Calculated properties

* MoAgCl$_6$ (space group No. 148): r²SCAN cell volume per atom 23.8 Å³/atom
* Ag2BeSnSe4 (space group I-42m): r²SCAN+rVV10 cell volume per atom 24.1 Å³/atom
* TbNiC$_2$ (space group No. 38): r²SCAN cell volume per atom 12.2 Å³/atom
* ZnInGaSe$_3$Te (space group No. 1): PBEsol+U cell volume per atom 26.6 Å³/atom
* MnPt7 (space group Fm-3m): r²SCAN cell volume per atom 15.2 Å³/atom
* Al2InGa5As7Sb (space group Pm), -0.5% uniaxial strain along [001]: r²SCAN cell volume per atom 24.2 Å³/atom
* Al$_4$S$_4$BrClI$_2$ (space group No. 1): MACE-MPA-0+D3(BJ) (machine-learned potential) cell volume per atom 28.7 Å³/atom
* GaTiAsO6 (space group P321): HSE06 cell volume per atom 9.7 Å³/atom
* SrRh$_2$Zn$_3$ (space group No. 63): r²SCAN cell volume per atom 18.5 Å³/atom
* Gd$_2$CuTiO$_6$ (space group No. 14): r²SCAN+U cell volume per atom 11.7 Å³/atom
* Li$_2$MnCl$_4$ (space group No. 121), (001) in-plane biaxial strain of +2.4%: LDA cell volume per atom 21.6 Å³/atom
* RbLi₂BiCl₆ (space group #148): r²SCAN+rVV10 cell volume per atom 29.3 Å³/atom
* Cs2TiCl4Br2 (space group C2/m): PBEsol cell volume per atom 30.3 Å³/atom
* PtSeTe (space group No. 164), uniaxial strain ε = -0.75% along [1-100]: HSE06+D3(BJ) cell volume per atom 20.8 Å³/atom
* LaPt2Ge (space group Cmcm): r²SCAN cell volume per atom 20.7 Å³/atom
* Heusler Au$_2$ZrIn (space group No. 225): r²SCAN+rVV10 cell volume per atom 19.1 Å³/atom; vs measured: volume = 19.05 Å³/atom (diffraction)